{"formula": "Ag₄Ga₈La", "sg": "No. 139", "xc": "r²SCAN", "unscreened plasma energy of free electrons [eV]": 4.82, "least unscreened plasma energy over polarisations [eV]": 4.42, "lowest plasmon [eV]": 12.65, "plasmonic quality −ε1/ε2 at 633 nm": 0.70, "sunlight absorbed by an opaque piece [%]": 26, "daylight through a 10 nm film [%]": 16}
{"formula": "FePd₅(110) surface", "sg": "No. 65", "case": "half a layer of Fe termination above Pd", "xc": "r²SCAN", "surface energy [J/m²]": 1.95}
{"formula": "Cd₂FeMgO₈Sn₂", "sg": "No. 5", "xc": "r²SCAN+U", "largest atomic moment [μB]": 3.47, "magnetisation [T]": 0.00, "lead of parallel spins over the best other order [meV per magnetic atom]": -2}
{"formula": "K₂Pt", "sg": "No. 225", "case": "electrons", "xc": "r²SCAN+SOC", "remark": "The undoped crystal's own electrons and holes change the coefficient by 10 μV/K or more up to 10¹⁸ per cm³ at 900 K, and the second set's often at heavier doping and lower temperature too. Those values hang on the gap, and on giving electrons and holes the same relaxation time. HSE06 gives these bands a gap of 1.79 eV", "Seebeck coefficient at 900 K (doping 1e+18 per cm³) [μV/K]": -621, "Seebeck coefficient at 900 K (doping 1e+19 per cm³) [μV/K]": -479, "Seebeck coefficient at 900 K (doping 1e+20 per cm³) [μV/K]": -287, "Seebeck coefficient at 900 K (doping 1e+21 per cm³) [μV/K]": -125}
{"formula": "HgMg₂SSe₂", "sg": "No. 156", "xc": "r²SCAN+D3(BJ)+SOC", "mean electron mass [electron masses]": 0.14}
{"formula": "SrY2O4", "sg": "Fd-3m", "xc": "BLYP", "calculated smallest direct gap [eV]": 4.245, "experiment": "SrY2O4 (Pnma): band gap 6.1 eV (vacuum-ultraviolet reflectance)"}
{"formula": "BP (110)/MgWO₄ (010) stack", "xc": "r²SCAN+rVV10 with HSE06 band edges", "valence offset (film less substrate) [eV]": 2.97, "conduction offset (film less substrate) [eV]": 0.109}
{"formula": "monolayer HfSe₂ stacked on monolayer Mo₀.₇₅W₀.₂₅Se₂", "xc": "HSE06 with r²SCAN's spin-orbit shift", "calculated lower sheet's gap [eV]": 1.78, "calculated upper sheet's gap [eV]": 1.13}
{"formula": "C₁₀H₂₄Br₆Ga₂P₂", "sg": "No. 2", "xc": "r²SCAN+rVV10", "electron density of states mass [m_e]": 1.7, "effective density of conduction states at 300 K [per cm³]": 5.4e+19, "distance to the next conduction band [eV]": 0.16, "hole mass [m_e]": 2.4, "hole density of states mass [m_e]": 3.2, "effective density of valence states at 300 K [per cm³]": 1.4e+20}
{"formula": "MnMoO₆Ti", "sg": "No. 102", "xc": "r²SCAN+SOC", "magnetic anisotropy constant [MJ/m³]": 0.62, "magnetic anisotropy energy [meV per magnetic atom]": 0.19, "magnetic anisotropy field [T]": 2.6, "magnetic hardness parameter": 1.45, "bound on the energy product [kJ/m³]": 74, "spin magnetisation [T]": 0.61}
{"formula": "AlCa₄P", "sg": "No. 13", "xc": "r²SCAN", "colour CIELAB (L*)": 65, "colour CIELAB (a*)": 6, "colour CIELAB (b*)": 9, "colour CIELAB (C*)": 11}
{"formula": "calcite-type BO₃V", "xc": "r²SCAN+U, with HSE06's ε∞", "highest vibration at Γ, with the longitudinal shift [cm⁻¹]": 1381, "static birefringence": 0.0779}
{"formula": "CsI₆In₂Rb", "sg": "No. 8", "xc": "PET-OMAD-S+D3(BJ) (machine-learned potential)", "lowest optical phonon at the zone centre (negative if imaginary) [cm⁻¹]": 20.30}
{"formula": "LaCuTeS", "sg": "P21/c", "case": "Zr on La's site", "xc": "HSE", "remark": "further charges may be stable", "transition level above valence band (+1/0) [eV]": 0.84, "transition level below conduction band (+1/0) [eV]": 0.22}
{"formula": "monoclinic O₃Y₂", "xc": "r²SCAN", "shortest distance from Y to its first shell of neighbours [Å]": 2.186, "longest distance from Y to its first shell of neighbours [Å]": 2.710}
{"formula": "chalcopyrite BeN₂Si", "xc": "r²SCAN", "shear modulus [GPa]": 188, "Young's modulus [GPa]": 447}